a Pourbaix diagram (r2SCAN, with tabulated energies of ions and oxides) gives scheelite strontium tungstate (pH: 7) a Pourbaix decomposition energy at pH 7 and 1.23 V of 0.02 eV/atom, a fraction of non-O, non-H atoms dissolved or released as gas at pH 7 and 1.23 V of 100 % and a volume of O-bearing solid corrosion products normalized to the volume of material consumed (pH 7, 1.23 V) of 0.0.
a Pourbaix diagram (r2SCAN, with tabulated energies of ions and oxides) predicts that LiAlC [Pnma] (pH: 7) has a Pourbaix decomposition energy at pH 7 and 1.23 V of 5.38 eV/atom and a fraction of non-O, non-H atoms dissolved or released as gas at pH 7 and 1.23 V of 67 %.